Calculations on the (010) facet of V2Te9 [C2/c] (terminated by 3 Te, with 2 Te beneath, from the bulk band edges) with HSE06 hybrid DFT yield a surface electron affinity (EA) of 4.22 eV.
Calculations on electron self-trapping in ordered AgIn0.5Ga0.5Se2 [I-4] with r2SCAN+rVV10 (remark: no self-trapped carrier was found) yield a self-trapping energy of 0.00 eV.
Calculations on TaNb2Si2C5 [P3m1] with DFT (PBEsol) yield a lowest optical phonon frequency at Γ (imaginary shown as negative) of 59.73 1/cm.
Calculations on bixbyite Mn2O3 [Ia-3] with LAK (remark: doubtful: it includes the strain energy of another functional's geometry) yield a formation energy of -2.18 eV/atom. When it is measured, the formation enthalpy is -959 kJ/mol (bixbyite, 298 K).
Calculations on Sr2CaAu4Al3 [P-4m2] with r2SCAN meta-GGA yield a shortest Au–Al bond length of 2.54 Å, a shortest Ca–Au bond length of 2.86 Å and a shortest Sr–Au bond length of 3.41 Å.
Calculations on YbBeF4 [P21/c] with r2SCAN meta-GGA yield a mean Bader basin volume V_Bader of Yb of 14.5 Å^3, a mean Bader basin volume V_Bader of Be of 1.3 Å^3 and a mean Bader basin volume V_Bader of F of 13.6 Å^3.
With DFT (PBEsol), we obtain for CoNi7 [Fm-3m] a maximum local spin moment of 1.692 μ_B, a ν_H of 0.291, a longitudinal wave velocity of the polycrystalline aggregate of 6.426 km s⁻¹, a speed of sound (shear waves, polycrystal) of 3.490 km s⁻¹ and a Debye temperature derived from elastic moduli of 531.4 K.
With PET-OMat-S+D3(BJ) (machine-learned potential), we obtain for Sr3SeO6 [R-3] a c44 of 35.36 GPa, a ν_H of 0.350, a longitudinal wave velocity of the polycrystalline aggregate of 5.497 km s⁻¹, a speed of sound (shear waves, polycrystal) of 2.642 km s⁻¹ and a Debye temperature derived from elastic moduli of 366.8 K.
With r2SCAN+rVV10, we obtain for R-3m B6O(10-11) on top of P-4m2 Si3Ge(210) [diamond structure (310)] a separation work of 3.40 J/m^2, a shortest distance across the interface of 1.83 Å and an interface dipole potential of 0.438 eV.
Calculations on Chevrel-phase SmMo6S8 with r2SCAN meta-GGA yield a Re(ε) at 633 nm of 20 and an optical dielectric constant (imaginary part, 633 nm) of 13.
Calculations on Zr6NiIr5 [Immm] with r2SCAN meta-GGA yield a mean Bader basin volume V_Bader of Zr of 12.9 Å^3, a mean Bader basin volume V_Bader of Ni of 17.1 Å^3 and a mean Bader basin volume V_Bader of Ir of 23.3 Å^3.
With r2SCAN meta-GGA, we obtain for HfPt2Ag [I4/mmm] a 400–700 nm absorption cross section per volume of a sphere in water in the small-particle limit of 11 μm²/μm³ and a 700–1350 nm absorption cross section per volume of a sphere in water in the small-particle limit of 4.6 μm²/μm³.
With r2SCAN+rVV10, we obtain for Dy2Te5O13 [P-1] an elastic modulus c24 of 6.1 GPa, an elastic modulus c25 of -0.5 GPa, an elastic modulus c26 of -6.9 GPa, an elastic modulus c34 of -5.0 GPa, an elastic modulus c35 of 8.3 GPa and an elastic modulus c36 of 3.7 GPa.
Calculations on NiAl5 [P4/mmm] with HISS yield a calculated band gap of 0.00 eV.
Calculations on Sn4Pb2SiC [I-4] with DFT-LDA yield a mean atomic volume of 26.4 Å3/atom.
With r2SCAN meta-GGA, we obtain for LiYPtGe2 [I-4m2] an average QTAIM charge of Li of 0.85 e, an average QTAIM charge of Y of 1.72 e, an average QTAIM charge of Pt of -1.29 e and an average QTAIM charge of Ge of -0.64 e.
Calculations on PuOBr [P4/nmm] with r2SCAN+U yield a magnitude of the Pu spin magnetic moment with spin-orbit coupling of 4.17 μ_B and a spin contribution to the total magnetic moment with SOC of 4.84 μB per formula unit.
Calculations on Rb3Au3Bi2 [R-3m] with r2SCAN+rVV10 yield a Bi 6p electron count per atom (filled states) of 4.1 and a mean energy of the filled bismuth 6p states measured from the valence band edge of -1.63 eV.
With r2SCAN+rVV10, we obtain for Rb2YAcSe4 [P2/m] an average QTAIM charge of Rb of 0.79 e, an average QTAIM charge of Y of 1.99 e, an average QTAIM charge of Ac of 1.99 e and an average QTAIM charge of Se of -1.39 e.
Calculations on C on O's site in V2Te2O9 [P21/c] (site 4e at 0.19 0.64 0.95, in the growth that favours it most) with r2SCAN with HSE06 band edges (remark: further charges may be stable) yield a defect formation energy at the valence band maximum (q = -2) of 11.37 eV.
Calculations on Sr3CdIrO6 [R-3c] (at 300 K) with r2SCAN meta-GGA yield an a-axis lattice thermal conductivity of 3.5 W/m·K, a κ_L along b of 3.5 W/m·K and a lattice thermal conductivity along the c axis of 5.2 W/m·K.
With HSE06+D3, we obtain for WMoS4 [Pm] a calculated minimum direct energy gap of 2.17 eV, a calculated band gap with SOC of 1.21 eV, a ρ of 6.78 g/cc and an energy above the lowest-energy combination of other phases of -2 meV per atom. In experiments on WMoS4 (alloy, P63/mmc), the smallest direct gap is 1.92 eV (80 K, reflectance) and the band gap is 1.4 eV (photoluminescence at ambient conditions).
With r2SCAN+rVV10, we obtain for LiUI6 [C2] a magnetic moment per atom of 0.00 μB/atom.
With r2SCAN with HSE06 band edges, we obtain for O_i in 2H-AgAlO2 a number of singly occupied orbitals in the +2 charge state of 0.00, a number of singly occupied orbitals in the +1 charge state of 1, a number of singly occupied orbitals in the 0 charge state of 2, a number of singly occupied orbitals in the -1 charge state of 1 and a number of singly occupied orbitals in the -2 charge state of 0.00.
Calculations on valence-band holes in InS [R3m] with r2SCAN + SOC yield a Seebeck coefficient at 600 K and a carrier concentration of 1e+18 cm⁻³ of 555 μV/K, a Seebeck coefficient at 600 K and a carrier concentration of 1e+19 cm⁻³ of 358 μV/K, a Seebeck coefficient at 600 K and a carrier concentration of 1e+20 cm⁻³ of 173 μV/K and a Seebeck coefficient at 600 K and a carrier concentration of 1e+21 cm⁻³ of 50 μV/K.
Calculations on RuCuGa2 [P4/mmm] with r2SCAN meta-GGA yield a density of states at the Fermi level of 0.29 per eV per atom.
With PBEsol + SOC, we obtain for ordered Hf0.5Ti0.5N [R-3m] a relative increase in electrical resistivity with temperature at 300 K of 0.43 % per K, a 77 K resistivity of 1.6 μΩ cm, a lowest 8 nm nanowire resistivity among the three axes at 300 K of 25 μΩ cm, a current-weighted electron mean free path at 300 K of 4.3 nm, a Drude lifetime τ_D at T = 300 K of 5.4 fs and an electronic part of the thermal conductivity at 300 K derived from the electrical resistivity via the W–F law of 42 W/m·K.
Calculations on Fm-3m CaF2(111) on top of P63/mmc MoS2(0001) with r2SCAN+rVV10 yield a separation work of 0.248 J/m^2, a shortest distance across the interface of 3.01 Å and an interface dipole potential of 0.133 eV.
Calculations on PdNi2Sn4 [R-3m] (at 16 GPa) with MACE-MPA-0 (machine-learned potential) yield a lowest optical phonon frequency at Γ (imaginary shown as negative) of 94.18 1/cm.
With r2SCAN meta-GGA, we obtain for ScZr2AuN [P4/mmm] a bulk modulus B of 158 GPa.
Calculations on Hf2Zn3Al [Fmmm] with r2SCAN meta-GGA yield a V_zz(Al) of 2.16 ×10²¹ V/m², an Al quadrupolar asymmetry parameter η_Q of 0.00, an unsigned quadrupole coupling constant (QCC) of Al of 7.67 MHz and a highest NQR transition frequency for Al of 2.30 MHz.
Calculations on Mg3InO [Pm-3m] with r2SCAN meta-GGA yield a mean density of states in a window of roughly ±0.4 eV centred on E_F of 0.285 states/eV per atom, a polycrystalline shear modulus in the Voigt-Reuss-Hill approximation of 37.29 GPa, a Hill-averaged Young's modulus of 95.74 GPa, a c11 of 95.87 GPa, a c12 of 62.76 GPa and a c44 of 63.63 GPa.